Calculated properties

compound  space group  system  functional  remark  result  experiment
GaHfIrNi  No. 119  -  DFT (r2SCAN)  -  ΔE_hull 55 meV per atom; energy of cohesion 5.94 eV/atom; density of states at the Fermi energy 0.33 per eV per atom; Sommerfeld parameter γ from the bare DOS at EF 3.08 mJ/(mol K²); density ρ 14.05 g/cm3; SOC-corrected formation energy -0.691 eV/atom  -
NbGaTiOx glass (Nb:Ga:Ti = 78:15:7)  -  -  r2SCAN+rVV10  a learned potential made the glass; the cells have voids  phonon entropy Sph (T = 300 K) 2.32 k_B per atom; zero-point vibrational energy 72.1 meV per atom  -
Ni3Sn2 with 6/12 substitution of Ni atoms by Cu and 3/8 substitution of Sn atoms by Al  -  -  DFT (r2SCAN)  it fails the test of stability  ΔV/V on formation from the elements -8.20 %; ΔfH -0.239 eV/atom; E_hull (compound itself excluded from the hull) 0.056 eV/atom  -
Pt8Ge2B  C2/m  -  DFT (r2SCAN)  -  ΔE_hull 92 meV per atom; energy of cohesion 5.63 eV/atom; density of states at the Fermi energy 0.35 per eV per atom; Sommerfeld parameter γ from the bare DOS at EF 9.0 mJ/(mol K²); density ρ 17.07 g/cm3; SOC-corrected formation energy -0.186 eV/atom  -
HfSnTa2  No. 11  -  DFT (r2SCAN)  -  ΔE_hull 49 meV per atom; energy of cohesion 6.57 eV/atom; density of states at the Fermi energy 0.57 per eV per atom; Sommerfeld parameter γ from the bare DOS at EF 5.36 mJ/(mol K²); density ρ 13.58 g/cm3; SOC-corrected formation energy -0.189 eV/atom  -
Ga3NiRh2  No. 123  -  DFT (r2SCAN)  -  ΔE_hull 31 meV per atom; energy of cohesion 4.60 eV/atom; density of states at the Fermi energy 0.46 per eV per atom; Sommerfeld parameter γ from the bare DOS at EF 6.42 mJ/(mol K²); density ρ 10.07 g/cm3  -
CsGdTe4  No. 125  -  r2SCAN+rVV10  -  vibrational entropy S_vib at T = 50 K 63.6 J/(mol K); vibrational entropy S_vib at T = 100 K 141.0 J/(mol K); vibrational entropy S_vib at T = 200 K 236.4 J/(mol K); vibrational entropy S_vib at T = 298 K 294.6 J/(mol K); vibrational entropy S_vib at T = 600 K 397.8 J/(mol K); vibrational entropy S_vib at T = 1000 K 474.0 J/(mol K)  -
AuNiSc2  No. 225  -  DFT (r2SCAN)  -  ΔE_hull 45 meV per atom; energy of cohesion 4.65 eV/atom; density of states at the Fermi energy 0.70 per eV per atom; Sommerfeld parameter γ from the bare DOS at EF 6.64 mJ/(mol K²); density ρ 8.14 g/cm3; SOC-corrected formation energy -0.645 eV/atom  -
Br6GeNa2Sn  No. 146  -  r2SCAN+rVV10, harmonic, at constant volume  -  harmonic vibrational heat capacity at 298 K calculated with r2SCAN 243 J/(mol K)  -
CaCuO2  P4/mmm  +1% uniaxial strain along [100]  PBEsol+DMFT  -  coefficient of the T-linear term in the electronic heat capacity 3.920 mJ/(mol K²)  -
AgCuHgS4Sn  No. 82  -  a learned potential, harmonic, on a structure that the potential relaxed and DFT didn't  -  MLIP ratio of the top to the bottom of the first phonon gap (1 if gapless) 1.59; zero-point vibrational energy (ZPVE) from a machine-learning interatomic potential 33.5 meV per atom; harmonic lattice entropy at 298 K from ML force field phonons 296.8 J/(mol K)  -
LiAuS  Fddd  -  DFT (r2SCAN)  -  vibrational entropy S_vib at T = 50 K 20.7 J/(mol K); vibrational entropy S_vib at T = 100 K 43.2 J/(mol K); vibrational entropy S_vib at T = 200 K 79.5 J/(mol K); vibrational entropy S_vib at T = 298 K 105.3 J/(mol K); vibrational entropy S_vib at T = 600 K 155.1 J/(mol K); vibrational entropy S_vib at T = 1000 K 192.6 J/(mol K)  -
Heusler Au2InZr  No. 225  -  DFT (r2SCAN)  -  constant-volume heat capacity at 50 K 57.2 J/(mol K); constant-volume heat capacity at 100 K 83.6 J/(mol K); constant-volume heat capacity at 200 K 95.2 J/(mol K); constant-volume heat capacity at 298 K 97.6 J/(mol K); constant-volume heat capacity at 600 K 99.2 J/(mol K); constant-volume heat capacity at 1000 K 99.6 J/(mol K)  -
Mn5Pt  No. 65  -  PBEsol+DMFT  -  coefficient of the T-linear term in the electronic heat capacity 72.72 mJ/(mol K²)  -
Sr4ON2  Fd-3m  -  PET-MAD, harmonic, on a structure that the potential relaxed and DFT didn't  -  MLIP ratio of the top to the bottom of the first phonon gap (1 if gapless) 1.04; zero-point vibrational energy (ZPVE) from a machine-learning interatomic potential 38.8 meV per atom; harmonic lattice entropy at 298 K from ML force field phonons 207.9 J/(mol K)  -
FeRu2Ta3  No. 65  -  DFT (r2SCAN)  -  ΔE_hull 23 meV per atom; energy of cohesion 7.15 eV/atom; density of states at the Fermi energy 0.41 per eV per atom; Sommerfeld parameter γ from the bare DOS at EF 5.76 mJ/(mol K²); density ρ 14.44 g/cm3; SOC-corrected formation energy -0.311 eV/atom  -
Y-211 (BaCuO5Y2)  -  -  DFT (r2SCAN)  -  vibrational entropy S_vib at T = 50 K 14.4 J/(mol K); vibrational entropy S_vib at T = 100 K 53.1 J/(mol K); vibrational entropy S_vib at T = 200 K 138.6 J/(mol K); vibrational entropy S_vib at T = 298 K 207.0 J/(mol K); vibrational entropy S_vib at T = 600 K 349.2 J/(mol K); vibrational entropy S_vib at T = 1000 K 460.8 J/(mol K)  standard entropy = 209.4 J/(mol K) (orthorhombic Pnma, ceramic, 298 K, integration of measured heat capacity)
B2Ir5Sc2Zn  No. 127  -  DFT (r2SCAN)  -  ΔE_hull 0.0 meV per atom; energy of cohesion 6.60 eV/atom; density of states at the Fermi energy 0.30 per eV per atom; Sommerfeld parameter γ from the bare DOS at EF 7.2 mJ/(mol K²); density ρ 14.24 g/cm3; SOC-corrected formation energy -0.829 eV/atom  -
Hf2ScSn  No. 63  element: Sc  PBEsol, harmonic, at constant volume  -  constant-volume heat capacity at 298 K (PBEsol, harmonic approximation) 96.4 J/(mol K)  -
AuCePb  No. 194  -  DFT (r2SCAN)  -  ΔE_hull 109 meV per atom; energy of cohesion 4.10 eV/atom; density of states at the Fermi energy 0.33 per eV per atom; Sommerfeld parameter γ from the bare DOS at EF 2.31 mJ/(mol K²); density ρ 11.28 g/cm3; SOC-corrected formation energy -0.695 eV/atom  -
Ca3Fe4Si4  I-43m  -  DFT (r2SCAN)  -  ΔE_hull 84 meV per atom; energy of cohesion 4.29 eV/atom; density of states at the Fermi energy 0.71 per eV per atom; Sommerfeld parameter γ from the bare DOS at EF 18.6 mJ/(mol K²); density ρ 3.85 g/cm3  -
Al0.66Nb0.27Hf0.07Ox glass  -  -  r2SCAN+rVV10  a learned potential made the glass  phonon entropy Sph (T = 300 K) 1.84 k_B per atom; zero-point vibrational energy 83.2 meV per atom  -
Ba2CaF6  No. 71  -  DFT (r2SCAN)  -  constant-volume heat capacity at 50 K 47.7 J/(mol K); constant-volume heat capacity at 100 K 121.5 J/(mol K); constant-volume heat capacity at 200 K 186.3 J/(mol K); constant-volume heat capacity at 298 K 206.1 J/(mol K); constant-volume heat capacity at 600 K 219.6 J/(mol K); constant-volume heat capacity at 1000 K 222.3 J/(mol K)  -
Po  R-3m  -  r2SCAN+rVV10  -  ΔE_hull 24 meV per atom; energy of cohesion 2.44 eV/atom; density of states at the Fermi energy 0.56 per eV per atom; Sommerfeld parameter γ from the bare DOS at EF 1.31 mJ/(mol K²); density ρ 9.52 g/cm3; SOC-corrected formation energy 0.001 eV/atom  density = 9.51 g/cm³ (β, 293 K); Po (Pm-3m): cohesive energy = 146 kJ/mol, or 1.51 eV per atom (enthalpy of atomisation)